Simulation summary

Compound; Symmetry; Theory; Remark; Result; measured
Mn3Co4Ge; I4/mmm; r2SCAN; -; "highest magnetic moment on any atom 3.09 Bohr magnetons; magnetization 1.65 T; magnitude of the spin polarization at the Fermi level 91.4 %; lowest energy among non-FM spin configurations, referenced to FM 105 meV per magnetic atom"; -
FeNi7O8; No. 225; r2SCAN+U; -; "highest magnetic moment on any atom 3.42 Bohr magnetons; magnetization 0.16 T; lowest energy among non-FM spin configurations, referenced to FM -101 meV per magnetic atom"; -
ZrY; No. 57; r2SCAN; -; "highest magnetic moment on any atom 0.12 Bohr magnetons; magnetization 0.04 T; magnitude of the spin polarization at the Fermi level 9 %; lowest energy among non-FM spin configurations, referenced to FM 8 meV per magnetic atom"; -
Bi2Ce3S; No. 71; r2SCAN; the magnetic order is undecided; "highest magnetic moment on any atom 1.08 Bohr magnetons; magnetization 0.21 T; magnitude of the spin polarization at the Fermi level 49 %; lowest energy among non-FM spin configurations, referenced to FM 0.0 meV per magnetic atom"; -
YZrCo6; R3m; r2SCAN; -; "highest magnetic moment on any atom 1.72 Bohr magnetons; magnetization 0.80 T; magnitude of the spin polarization at the Fermi level 56 %; lowest energy among non-FM spin configurations, referenced to FM 24 meV per magnetic atom"; -
Ba2LuO5; No. 31; r2SCAN; the magnetic order is undecided; "highest magnetic moment on any atom 0.31 Bohr magnetons; magnetization 0.09 T; lowest energy among non-FM spin configurations, referenced to FM 0.0 meV per magnetic atom"; -
Mn2BaGe2; No. 139; r2SCAN; -; "highest magnetic moment on any atom 3.93 Bohr magnetons; magnetization 0.00 T; magnitude of the spin polarization at the Fermi level 0.00 %; lowest energy among non-FM spin configurations, referenced to FM -92 meV per magnetic atom"; ordered moment = 3.6 μB (for Mn, 2 K, neutron diffraction)
Co2SiO4 (cobalt(II) orthosilicate); No. 122; r2SCAN; -; "highest magnetic moment on any atom 2.44 Bohr magnetons; magnetization 0.00 T; lowest energy among non-FM spin configurations, referenced to FM -17 meV per magnetic atom"; Co2SiO4 (Pnma): ordered moment = 3.35 μB (single crystal, for Co, Co2 site (4c), neutron diffraction)
Mn4Co5Ga; P4/mmm; r2SCAN; -; "highest magnetic moment on any atom 3.15 Bohr magnetons; magnetization 0.00 T; magnitude of the spin polarization at the Fermi level 0.00 %; lowest energy among non-FM spin configurations, referenced to FM -6 meV per magnetic atom"; -
Ca4CoO6; R-3c; r2SCAN; the magnetic order is undecided; "highest magnetic moment on any atom 0.87 Bohr magnetons; magnetization 0.09 T; lowest energy among non-FM spin configurations, referenced to FM 0.0 meV per magnetic atom"; -
Y2ZnNiSe5; Cm; r2SCAN+rVV10; the magnetic order is undecided; "highest magnetic moment on any atom 1.25 Bohr magnetons; magnetization 0.03 T; magnitude of the spin polarization at the Fermi level 22 %; lowest energy among non-FM spin configurations, referenced to FM -72 meV per magnetic atom"; -
Y6IrO12; R-3; r2SCAN; -; "highest magnetic moment on any atom 1.22 Bohr magnetons; magnetization 0.00 T; lowest energy among non-FM spin configurations, referenced to FM -2 meV per magnetic atom"; -
Mn7V8LiK16H48; No. 160; r2SCAN+rVV10; -; "highest magnetic moment on any atom 3.80 Bohr magnetons; magnetization 0.34 T; magnitude of the spin polarization at the Fermi level 100 %"; -
HfScN; No. 156; r2SCAN; the magnetic order is undecided; "highest magnetic moment on any atom 0.11 Bohr magnetons; magnetization 0.08 T; magnitude of the spin polarization at the Fermi level 55 %"; -
Ba4RuO6; R-3c; r2SCAN; -; "highest magnetic moment on any atom 1.18 Bohr magnetons; magnetization 0.00 T; lowest energy among non-FM spin configurations, referenced to FM -3 meV per magnetic atom"; -
Cr2Mo2Te5; P-1; r2SCAN+rVV10; the magnetic order is undecided; "highest magnetic moment on any atom 3.31 Bohr magnetons; magnetization 0.00 T; magnitude of the spin polarization at the Fermi level 0.00 %"; -
VMoO5; P4/n; r2SCAN; -; "highest magnetic moment on any atom 0.65 Bohr magnetons; magnetization 0.00 T; lowest energy among non-FM spin configurations, referenced to FM -15 meV per magnetic atom"; ordered moment = 0.41 μB (for V, 2 K, neutron powder diffraction)
Be2CuO3; No. 131; r2SCAN+U; -; "highest magnetic moment on any atom 0.66 Bohr magnetons; magnetization 0.00 T; lowest energy among non-FM spin configurations, referenced to FM -3 meV per magnetic atom"; -
V3AlO6; No. 5; r2SCAN+U; the magnetic order is undecided; "highest magnetic moment on any atom 1.65 Bohr magnetons; magnetization 0.22 T; lowest energy among non-FM spin configurations, referenced to FM -44 meV per magnetic atom"; -
GaCr2Ge; No. 63; r2SCAN; -; "highest magnetic moment on any atom 2.43 Bohr magnetons; magnetization 0.00 T; magnitude of the spin polarization at the Fermi level 0.00 %; lowest energy among non-FM spin configurations, referenced to FM -249 meV per magnetic atom"; -
CrRbTe2; No. 166; r2SCANh; the magnetic order is undecided; "highest magnetic moment on any atom 3.37 Bohr magnetons; magnetization 0.28 T; lowest energy among non-FM spin configurations, referenced to FM 0.0 meV per magnetic atom"; -
TaAlMnO6; No. 102; HSE06; -; "highest magnetic moment on any atom 2.60 Bohr magnetons; magnetization 0.00 T; lowest energy among non-FM spin configurations, referenced to FM -1 meV per magnetic atom"; -
Sr2FeAlO6; Fm-3m; r2SCAN+U; -; "highest magnetic moment on any atom 2.70 Bohr magnetons; magnetization 0.00 T; magnitude of the spin polarization at the Fermi level 0.00 %; lowest energy among non-FM spin configurations, referenced to FM -5 meV per magnetic atom"; -
Al2Fe8Si; No. 166; r2SCAN; -; "highest magnetic moment on any atom 2.65 Bohr magnetons; magnetization 1.68 T; magnitude of the spin polarization at the Fermi level 42 %; lowest energy among non-FM spin configurations, referenced to FM 28 meV per magnetic atom"; -
Ti3Ba3O8; No. 12; r2SCAN; the magnetic order is undecided; "highest magnetic moment on any atom 0.41 Bohr magnetons; magnetization 0.12 T; magnitude of the spin polarization at the Fermi level 95 %; lowest energy among non-FM spin configurations, referenced to FM 3 meV per magnetic atom"; -
CaRu2B2C; I4/mmm; r2SCAN; -; "highest magnetic moment on any atom 0.89 Bohr magnetons; magnetization 0.34 T; magnitude of the spin polarization at the Fermi level 29 %; lowest energy among non-FM spin configurations, referenced to FM 12.8 meV per magnetic atom"; -
Mo2ZnO4; No. 12; r2SCAN+U; -; "highest magnetic moment on any atom 1.86 Bohr magnetons; magnetization 0.00 T; lowest energy among non-FM spin configurations, referenced to FM -116 meV per magnetic atom"; -
A-site-ordered perovskite Co2LaBaO6; No. 123; r2SCAN; -; "highest magnetic moment on any atom 1.98 Bohr magnetons; magnetization 0.48 T; magnitude of the spin polarization at the Fermi level 43 %; lowest energy among non-FM spin configurations, referenced to FM 81 meV per magnetic atom"; saturation moment per atom = 0.4 μB (5 K, SQUID magnetometry)
Fe2O3 (iron sesquioxide); No. 12; HSE06; -; "highest magnetic moment on any atom 3.96 Bohr magnetons; magnetization 0.00 T; lowest energy among non-FM spin configurations, referenced to FM -245 meV per magnetic atom"; "Fe2O3 (α, corundum, R-3c): ordered moment = 5 μB (for Fe); Fe2O3 (γ, spinel, Fd-3m): saturation magnetisation = 0.52 T (293 K)"
NiMnTiHfSi2; No. 11; r2SCAN+rVV10; -; "highest magnetic moment on any atom 2.83 Bohr magnetons; magnetization 0.00 T; magnitude of the spin polarization at the Fermi level 0.00 %; lowest energy among non-FM spin configurations, referenced to FM -69 meV per magnetic atom"; -
calcite-type vanadium(III) borate; -; r2SCAN+U+rVV10; -; "highest magnetic moment on any atom 1.60 Bohr magnetons; magnetization 0.52 T; lowest energy among non-FM spin configurations, referenced to FM 7 meV per magnetic atom"; saturation moment per atom = 0.362 μB (single crystal, static magnetisation)
Ga3Fe4Mn; No. 139; r2SCAN; -; "highest magnetic moment on any atom 3.53 Bohr magnetons; magnetization 0.00 T; magnitude of the spin polarization at the Fermi level 0.00 %; lowest energy among non-FM spin configurations, referenced to FM -5 meV per magnetic atom"; -